DFT results

[r²SCAN with the coupling to phonons] NbGe2 in P6222, spin-orbit: if heavy: electronic heat capacity coefficient calculated with r2SCAN, after any correction for spin-orbit interaction = 7.04 mJ/(mol K²); vs experimental value: Sommerfeld coefficient = 7.35 mJ/(mol K²) (by heat capacity, on a single crystal)
[Eliashberg theory (on r²SCAN's linear response, with PBEsol's spin-orbit correction)] W in Im-3m: electronic heat capacity coefficient calculated with r2SCAN, after any correction for spin-orbit interaction = 0.89 mJ/(mol K²), superconducting transition temperature from anisotropic Eliashberg theory in r2SCAN, including any correction for spin-orbit coupling = 0.0 K, dimensionless e-ph coupling constant = 0.21, Tc (iso. Eliashberg, r2SCAN, incl. any SOC correction) = 0.0 K, λ⟨ω²⟩ (r2SCAN, with any SOC correction) = 86 meV², ω_log = 19.2 meV; vs experimental value: Sommerfeld coefficient = 0.9 mJ/(mol K²) (bcc), electron–phonon coupling constant = 0.26 (femtosecond pump-probe reflectivity)
[Eliashberg theory (on r²SCAN's linear response, with PBEsol's spin-orbit correction)] PdTe₂ in P-3m1, #164: electronic heat capacity coefficient calculated with r2SCAN, after any correction for spin-orbit interaction = 5.43 mJ/(mol K²), superconducting transition temperature from anisotropic Eliashberg theory in r2SCAN, including any correction for spin-orbit coupling = 1.4 K, dimensionless e-ph coupling constant = 0.55, Tc (iso. Eliashberg, r2SCAN, incl. any SOC correction) = 1.2 K, r2SCAN Fermi-surface spread of the superconducting gap Δk, including any spin-orbit correction = 65 %, London magnetic penetration depth of the defect-free crystal (r2SCAN plus any SOC correction) = 50 nm; vs experimental value: Sommerfeld coefficient = 6 mJ/(mol K²) (from 0.4 to 3 K, from the normal state's heat capacity, on a single crystal), electron–phonon coupling constant = 0.59 (polycrystal, by McMillan's formula, McMillan formula with mu* = 0.13)
[r²SCAN with the coupling to phonons] ScS in P6₃/mmc, #194, spin-orbit: if heavy: electronic heat capacity coefficient calculated with r2SCAN, after any correction for spin-orbit interaction = 3.44 mJ/(mol K²); vs experimental value: ScS (Fm-3m): Sommerfeld coefficient = 5.16 mJ/(mol K²) (below 9 K, from the specific heat, on a polycrystal)
[r²SCAN with the coupling to phonons] YB₂C₂ in P4/mbm, #127, spin-orbit: if heavy: electronic heat capacity coefficient calculated with r2SCAN, after any correction for spin-orbit interaction = 3.16 mJ/(mol K²); vs experimental value: Sommerfeld coefficient = 3.15 mJ/(mol K²) (below 1.6 K, by heat capacity, on a textured polycrystal)
[r²SCAN with the coupling to phonons] Pd₂Si in I4/mmm, #139: electronic heat capacity coefficient calculated with r2SCAN, after any correction for spin-orbit interaction = 2.86 mJ/(mol K²); vs experimental value: Pd2Si (P-62m): Sommerfeld coefficient = 1.659 mJ/(mol K²) (low-temperature specific heat)
[Eliashberg theory (on r²SCAN's linear response, with PBEsol's spin-orbit correction)] Ta₃Sb in Pm-3n, #223: electronic heat capacity coefficient calculated with r2SCAN, after any correction for spin-orbit interaction = 3.13 mJ/(mol K²), superconducting transition temperature from anisotropic Eliashberg theory in r2SCAN, including any correction for spin-orbit coupling = 0.0 K, dimensionless e-ph coupling constant = 0.33, Tc (isotropic Migdal–Eliashberg) = 0.0 K, λ⟨ω²⟩ (r2SCAN, with any SOC correction) = 87 meV², logarithmic average phonon frequency ω_log in r2SCAN, including any spin-orbit correction = 14.5 meV; vs experimental value: Sommerfeld coefficient = 4.28 mJ/(mol K²) (in a somewhat non-stoichiometric sample, from the heat capacity, on a sintered polycrystal), superconducting temperature = 0.7 K (A-15, approximate composition)
[r²SCAN with the coupling to phonons] AlB2-type VB₂, spin-orbit: if heavy: electronic heat capacity coefficient calculated with r2SCAN, after any correction for spin-orbit interaction = 3.79 mJ/(mol K²); vs experimental value: Sommerfeld coefficient = 4.83 mJ/(mol K²)